Simulation summary

HfPdSc2 [P4/mmm] by r2SCAN meta-GGA => shear modulus 39.4 GPa, Young's modulus 104 GPa, Poisson ratio 0.31, density 7.62 g/cm³, hydrostatic bulk modulus 91.1 GPa, universal anisotropy index 0.44
orthorhombic CaO3Ti [Pnma] by r2SCAN meta-GGA => shear modulus 113 GPa, Young's modulus 283 GPa; vs experimental value: shear modulus = 106 GPa (ultrasonic interferometry)
half-Heusler VRuSb [F-43m] by r2SCAN meta-GGA => shear modulus 54.0 GPa, Young's modulus 147 GPa, Poisson ratio 0.36, density 8.39 g/cm³, hydrostatic bulk modulus 176 GPa, universal anisotropy index 0.04
VCrIr6 [P-6m2] by r2SCAN meta-GGA => shear modulus 191 GPa, Young's modulus 479 GPa, Poisson ratio 0.26, density 19 g/cm³, hydrostatic bulk modulus 328 GPa, universal anisotropy index 0.15
KZnSb [P63/mmc] by r2SCAN meta-GGA => shear modulus 21 GPa, Young's modulus 50 GPa
KSnSb [P63mc] by r2SCAN+rVV10 => shear modulus 16.0 GPa, Young's modulus 39.8 GPa, Poisson ratio 0.24, density 4.31 g/cm³, hydrostatic bulk modulus 25.2 GPa, universal anisotropy index 0.13
Mg4Ni2O8Ru [Pmmn] by r2SCAN+U => shear modulus 90 GPa, Young's modulus 226 GPa
HfMg2N4Sn [P2/m] by r2SCAN meta-GGA => shear modulus 130 GPa, Young's modulus 316 GPa, Poisson ratio 0.22, density 7.42 g/cm³, hydrostatic bulk modulus 184 GPa, universal anisotropy index 0.67
FeGa2Zr6 [P-62m] by r2SCAN meta-GGA => shear modulus 50 GPa, Young's modulus 130 GPa
Au4Ga3Sn3 [P3m1] by r2SCAN meta-GGA => shear modulus 20.2 GPa, Young's modulus 56.0 GPa, Poisson ratio 0.39, density 10.5 g/cm³, hydrostatic bulk modulus 81.5 GPa, universal anisotropy index 0.34
FePt2 [I4/mmm] by r2SCAN meta-GGA => shear modulus 85 GPa, Young's modulus 228 GPa
Zr3RhIr2 [Immm] by r2SCAN meta-GGA => shear modulus 58.0 GPa, Young's modulus 158 GPa, Poisson ratio 0.36, density 11.5 g/cm³, hydrostatic bulk modulus 188 GPa, universal anisotropy index 1.7